Within DFT-r2SCAN, the La-Rh-Ag-Sn compound La2Rh3AgSn4 (P-4m2) is found to have a volume-normalized absorption cross section of a small nanosphere in water (400–700 nm) of 24 μm²/μm³ and a volume-normalized absorption cross section of a small nanosphere in water (700–1350 nm) of 7.9 μm²/μm³.

Within r2SCAN+rVV10, NbW2Se4S2 (R3m) is found to have a magnetic moment per atom of 0.00 μB per atom.

In experiments on unstrained CdGeAs2 (I-42d), the band gap is 0.57 eV. chalcopyrite cadmium germanium arsenide (-1.5% uniaxial deformation along [110]) was studied in B1WC, where its calculated E_gap equals 0.50 eV.

Within DFT-r2SCAN, the Sr-Ir-In compound SrIrIn4 (Cmcm) is found to have a volume-normalized absorption cross section of a small nanosphere in water (400–700 nm) of 19 μm²/μm³ and a volume-normalized absorption cross section of a small nanosphere in water (700–1350 nm) of 4.6 μm²/μm³.

the lanthanum indium oxide La4In2O (I4/mmm) was studied in DFT-r2SCAN, where its volume per atom equals 30.3 Å³ per atom.

Within DFT-PBEsol, the Au-Ag-Zn compound Au2AgZn (P4/mmm) is found to have an electronic density of states near the Fermi level (within about 0.2 eV) of 0.275 states/eV per atom, an average Fermi velocity of 10.91 10⁵ m/s, an isotropic shear modulus μ (Hill approximation) of 25.07 GPa, an aggregate Young's modulus Y (VRH) of 71.09 GPa, a C11 of 162.7 GPa and a C12 of 127.3 GPa.

the V-Mo-Ir compound V2MoIr (P4/mmm) was studied in DFT-r2SCAN, where its N(EF) including spin-orbit coupling equals 1.01 per eV per atom.

Within r2SCAN with HSE06 band edges, the S(i) defect in Cu3PSe2S2 (Pmn21) (Δμ at the growth limit of lowest defect ΔHf) (remark: further charges may be stable) is found to have a defect formation energy of the 0 charge state for EF at the valence band edge of 1.91 eV and a defect formation energy of the -2 charge state for EF at the valence band edge of 5.80 eV.

Within r2SCAN+rVV10, YTlGeS4 (P21/m) is found to have an energy above the hull (EAH) of 1 meV per atom, a cohesive energy of 4.47 eV/atom, a volumetric mass density of 4.77 g/cm3 and a ΔHf (incl. SOC) of -1.153 eV/atom.

Within r2SCAN shifted to the HSE06 gap with spin–orbit coupling, Li2TlBi3S6 (C2/m) is found to have a n (λ = 589 nm, E at 38° to a) of 3.59, a refractive index at 589 nm at 50° to the c axis of 4.12 and a refractive index nb at 589 nm of 4.15.

Within r2SCAN with spin–orbit coupling, Ba2AuN (R-3m) (remark: The undoped crystal's own electrons and holes change the coefficient by 10 μV/K or more up to 10¹⁸ per cm³ at 600 K and up to 10¹⁹ at 900 K, and the second set's often at heavier doping and lower temperature too. Those values, of which some even have their sign reversed, hang on the gap, and on giving electrons and holes the same relaxation time. r2SCAN usually makes a gap too narrow. HSE06 gives these bands a gap of 0.93 eV) is found to have an intrinsic a-axis conductivity normalised by the relaxation time τ at 600 K of 0.034 ×10¹⁸ per Ω m s, an intrinsic a-axis conductivity normalised by the relaxation time τ at 900 K of 0.50 ×10¹⁸ per Ω m s, a ratio of c-axis electrical conductivity to relaxation time at 600 K without doping of 0.029 ×10¹⁸ per Ω m s and a ratio of c-axis electrical conductivity to relaxation time at 900 K without doping of 0.41 ×10¹⁸ per Ω m s.

Within BEEF-vdW, a neutral Cu vacancy in Zr4NiCu (P4/mcc) (24-atom cell) is found to have an electronic density of states near the Fermi level (within about 0.4 eV) of 1.207 states/eV per atom.

CaRh2B2 (Fddd) was studied in DFT-r2SCAN, where its first-neighbor distance r(Rh–B) equals 2.06 Å and its first-neighbor distance r(Ca–B) equals 2.99 Å.

Pt2Si(112) [I4/mmm]/BaSrTi2O6(100) [I4mm] [perovskite (110)] was studied in r2SCAN+rVV10, where its shortest distance across the interface equals 1.73 Å and its interface dipole barrier equals 1.61 eV.

SrBi6O20P4 (P-1) was studied in DFT-r2SCAN, where its electron effective mass mn* (density of states) equals 3.5 m0, its 300 K effective density of conduction-band states NC equals 1.7e+20 per cm³, its energy separation between the two lowest conduction bands equals 0.34 eV, its mh* equals 5.2 m0, its DOS effective mass m*_DOS (holes) equals 7.6 m0 and its effective valence band density of states (300 K) equals 5.2e+20 per cm³.

the cesium potassium uranium sulfide CsKUS3 (C2/c) was studied in r2SCAN+rVV10, where its DOS-weighted average of E − E_VBM over occupied U 5f states equals -0.74 eV, its occupation n_3p per S atom equals 4.7 and its DOS-weighted average of E − E_VBM over occupied S 3p states equals -2.34 eV.